First-principles data

At the DFT (r2SCAN) level, rhombohedral NaTlO2 in R-3m (T = 300 K) shows a lattice thermal conductivity κL in the a direction of 6.6 W/(m·K), a κph ∥ b of 6.6 W/(m·K) and a c-axis lattice thermal conductivity of 3.9 W/(m·K).
According to r2SCAN+U, SrCoAs2O7 in P21/c (at 600 K) has a phononic part of the thermal conductivity of 1.5 W/(m·K), a lattice contribution to thermal conductivity in the isotopically pure limit of 1.5 W/(m·K), a lattice thermal conductivity κL for 100 nm grains of 1.3 W/(m·K), a lattice thermal diffusivity αL of 0.53 mm²/s, a heat capacity at constant volume (Cv) of 2.72 MJ/(m³ K) and a heat-capacity-weighted relative anharmonic linewidth (% of phonon frequency) of 4.8.
At the r2SCAN+U level, tetragonal MnFeSbO6 in P42nm (T = 300 K) shows a lattice thermal conductivity κL in the a direction of 23 W/(m·K), a κph ∥ b of 23 W/(m·K) and a c-axis lattice thermal conductivity of 28 W/(m·K).
According to DFT (r2SCAN), InAl(BO3)2 in R-3 (at 300 K) has a phononic part of the thermal conductivity of 19 W/(m·K), a lattice contribution to thermal conductivity in the isotopically pure limit of 19 W/(m·K), a lattice thermal conductivity κL for 100 nm grains of 11 W/(m·K), a lattice thermal diffusivity αL of 7.0 mm²/s, a heat capacity at constant volume (Cv) of 2.70 MJ/(m³ K) and a heat-capacity-weighted relative anharmonic linewidth (% of phonon frequency) of 0.80.
At the DFT (r2SCAN) level, orthorhombic C2HN3 in Cmc21 (T = 300 K) shows a phononic part of the thermal conductivity of 170 W/(m·K), a lattice contribution to thermal conductivity in the isotopically pure limit of 170 W/(m·K), a lattice thermal diffusivity αL of 74 mm²/s and a heat capacity at constant volume (Cv) of 2.32 MJ/(m³ K).
At the DFT (r2SCAN) level, orthorhombic KVO2(SO4) in P212121 (T = 300 K) shows a κph ∥ b of 0.79 W/(m·K) and a c-axis lattice thermal conductivity of 0.82 W/(m·K).
According to DFT (r2SCAN), rhombohedral ordered ZnSe0.25S0.75 in R3m (T = 300 K) has a phononic part of the thermal conductivity of 19 W/(m·K), a lattice contribution to thermal conductivity in the isotopically pure limit of 20 W/(m·K), a lattice thermal conductivity κL for 100 nm grains of 6.9 W/(m·K), a lattice thermal diffusivity αL of 10 mm²/s, a heat capacity at constant volume (Cv) of 1.86 MJ/(m³ K) and a heat-capacity-weighted relative anharmonic linewidth (% of phonon frequency) of 1.7.
According to DFT (r2SCAN), monoclinic SrSnGeO5 in C2/c (T = 600 K) has a lattice thermal conductivity κL in the a direction of 2.3 W/(m·K), a κph ∥ b of 2.2 W/(m·K) and a c-axis lattice thermal conductivity of 2.0 W/(m·K).
At the r2SCAN+U level, trigonal BiFeSbO6 in P-3 (T = 600 K) shows a lattice thermal conductivity κL in the a direction of 3.1 W/(m·K), a κph ∥ b of 3.1 W/(m·K) and a c-axis lattice thermal conductivity of 2.5 W/(m·K).
According to r2SCAN+rVV10, monoclinic K2SrCeSe4 in P2/m (T = 300 K) has a lattice thermal conductivity κL in the a direction of 3.4 W/(m·K), a κph ∥ b of 4.4 W/(m·K) and a c-axis lattice thermal conductivity of 2.0 W/(m·K).
According to DFT (r2SCAN), monoclinic BaCaFeN2 in C2/m (T = 600 K) has a phononic part of the thermal conductivity of 3.0 W/(m·K), a lattice contribution to thermal conductivity in the isotopically pure limit of 3.0 W/(m·K), a lattice thermal conductivity κL for 100 nm grains of 2.0 W/(m·K), a lattice thermal diffusivity αL of 1.5 mm²/s, a heat capacity at constant volume (Cv) of 2.01 MJ/(m³ K) and a heat-capacity-weighted relative anharmonic linewidth (% of phonon frequency) of 4.5.
At the r2SCAN+rVV10 level, hexagonal NaSrP in P-62m (T = 600 K) shows a phononic part of the thermal conductivity of 1.7 W/(m·K), a lattice contribution to thermal conductivity in the isotopically pure limit of 1.7 W/(m·K), a lattice thermal conductivity κL for 100 nm grains of 1.4 W/(m·K), a lattice thermal diffusivity αL of 1.0 mm²/s, a heat capacity at constant volume (Cv) of 1.63 MJ/(m³ K) and a heat-capacity-weighted relative anharmonic linewidth (% of phonon frequency) of 4.3.
At the DFT (r2SCAN) level, Ba3SrSi2 in Pmc21 (at 600 K) shows a lattice thermal conductivity κL in the a direction of 0.53 W/(m·K), a κph ∥ b of 0.49 W/(m·K) and a c-axis lattice thermal conductivity of 0.53 W/(m·K).
According to r2SCAN+rVV10, tetragonal Ca2Sb in I4/mmm (T = 300 K) has a lattice thermal conductivity κL in the a direction of 4.2 W/(m·K), a κph ∥ b of 4.2 W/(m·K) and a c-axis lattice thermal conductivity of 3.1 W/(m·K).
At the DFT (r2SCAN) level, orthorhombic barium metatantalate in Pbam (T = 300 K) shows a phononic part of the thermal conductivity of 4.6 W/(m·K), a lattice contribution to thermal conductivity in the isotopically pure limit of 4.6 W/(m·K), a lattice thermal conductivity κL for 100 nm grains of 3.9 W/(m·K), a lattice thermal diffusivity αL of 2.0 mm²/s, a heat capacity at constant volume (Cv) of 2.32 MJ/(m³ K) and a heat-capacity-weighted relative anharmonic linewidth (% of phonon frequency) of 2.8.
According to DFT (r2SCAN), stannite-type copper cadmium tin selenide (T = 300 K) has a phononic part of the thermal conductivity of 5.5 W/(m·K), a lattice contribution to thermal conductivity in the isotopically pure limit of 5.5 W/(m·K), a lattice thermal conductivity κL for 100 nm grains of 2.2 W/(m·K), a lattice thermal diffusivity αL of 3.4 mm²/s, a heat capacity at constant volume (Cv) of 1.62 MJ/(m³ K) and a heat-capacity-weighted relative anharmonic linewidth (% of phonon frequency) of 4.4. Experiment gives it a thermal conductivity of 2.9 W/(m K) (polycrystal, 295 K, laser flash).